Simulation summary

Q: What does r²SCAN+U give for CuNiRhO4 [Imma]?
A: The total magnetic moment per atom is 0.00 μB/atom.

Q: What does DFT (r2SCAN) give for Ba2Sn3O8 [P6_3mc]?
A: The total magnetic moment per atom is 0.00 μB/atom.

Task: estimate the B3LYP result for YNi2B2C [I4/mmm].
Answer: total magnetic moment per atom 0.00 μB/atom

Task: estimate the r²SCAN+rVV10 result for CuCrSnTe4 [Imma].
Answer: total magnetic moment per atom 0.00 μB/atom

Task: estimate the r²SCAN+U result for KAgPuBr6 [P-31c].
Answer: total magnetic moment per atom 0.44 μB/atom

Q: What does DFT (r2SCAN) give for HfCr6Ge6 [Amm2]?
A: The total magnetic moment per atom is 0.00 μB/atom.

Q: What does DFT (r2SCAN) give for RhPt3P8 [R-3]?
A: The total magnetic moment per atom is 0.00 μB/atom.

Task: estimate the DFT (PBEsol) result for Y4Ti4Ga3Ge [I4mm] (remark: doubtful).
Answer: total magnetic moment per atom 0.03 μB/atom

Q: What does r²SCAN+U give for CsWF6 [C2/c]?
A: The total magnetic moment per atom is 0.12 μB/atom.

Q: What does DFT (r2SCAN) give for Sc4Mg3Al [P4/mmm]?
A: The total magnetic moment per atom is 0.10 μB/atom.

Q: What does DFT (r2SCAN) give for MgMn10N8 [C2/m]?
A: The total magnetic moment per atom is 0.00 μB/atom.

Q: What does hybrid DFT (HSE06) give for a (001)-oriented Co2PdNi6 surface [C2/m] (film thickness 21.3 Å)?
A: The total magnetic moment per atom is 1.04 μB/atom.

Task: estimate the DFT (r2SCAN) result for MnGa3 [P4_2/mnm].
Answer: total magnetic moment per atom 0.00 μB/atom

Q: What does DFT (r2SCAN) give for CrZr30TiO15N33 [P1] (remark: the magnetic order is undecided)?
A: The total magnetic moment per atom is 0.01 μB/atom.

Q: What does DFT (r2SCAN) give for Hf14ZrReO32 [P1]?
A: The total magnetic moment per atom is 0.06 μB/atom.

Q: What does r²SCAN+rVV10 give for C11H10ClCuN3O2 [P-1]?
A: The total magnetic moment per atom is 0.04 μB/atom.

Task: estimate the DFT (r2SCAN) result for Na3Pb2TcO6 [C2/m].
Answer: total magnetic moment per atom 0.17 μB/atom

Q: What does r²SCAN+rVV10 give for LaPaTe4 [P21/m]?
A: The total magnetic moment per atom is 0.00 μB/atom.

Q: What does HLE17 give for a (010)-oriented Na3HoCl6 surface [P2_1/c] (film thickness 7.2 Å)?
A: The total magnetic moment per atom is 0.40 μB/atom.

Q: What does DFT (r2SCAN) give for YFeScCrN4 [Cm]?
A: The total magnetic moment per atom is 0.00 μB/atom.

Task: estimate the DFT (r2SCAN) result for BeAl2GeO6 [Pna2_1].
Answer: total magnetic moment per atom 0.00 μB/atom

Q: What does r²SCAN+rVV10 give for Laves phase KBi2?
A: The total magnetic moment per atom is 0.00 μB/atom.

Q: What does r²SCAN+U give for Nd3Ni2Sb3O14 [C2] (remark: 4f moments left out)?
A: The total magnetic moment per atom is 0.00 μB/atom.

In experiments on Au2MnAl (Fm-3m), the saturation moment per atom is 0.775 μB.
Task: estimate the DFT (r2SCAN) result for Au2MnAl [Fm-3m] (remark: the magnetic order is undecided).
Answer: total magnetic moment per atom 1.03 μB/atom

Q: What does DFT (r2SCAN) give for V2MoIn [Fm-3m]?
A: The total magnetic moment per atom is 0.00 μB/atom.

Task: estimate the DFT (r2SCAN) result for Fe5CoSi2 [P-4m2].
Answer: total magnetic moment per atom 1.53 μB/atom

Experiment gives unstrained Fe0.5Ni0.5 (alloy, Fm-3m) a saturation moment per atom of 1.65 μB (magnetisation).
Q: What does LDA (VWN) give for tetrataenite (NiFe) (+1.5% uniaxial deformation along [110])?
A: The total magnetic moment per atom is 1.55 μB/atom.

Task: estimate the DFT (r2SCAN) result for Ta3Ag2N [P4_132].
Answer: total magnetic moment per atom 0.00 μB/atom

Q: What does hybrid DFT (HSE06) give for AgMg2F5 [Cmmm]?
A: The total magnetic moment per atom is 0.00 μB/atom.

Q: What does r²SCAN+rVV10 give for melilite-type Sm2Be2GeO7 (remark: 4f moments left out)?
A: The total magnetic moment per atom is 0.00 μB/atom.

Q: What does DFT (r2SCAN) give for Y3Zn [Immm]?
A: The total magnetic moment per atom is 0.00 μB/atom.

Q: What does r²SCANh give for RbCrSe2 [C2/c]?
A: The total magnetic moment per atom is 0.00 μB/atom.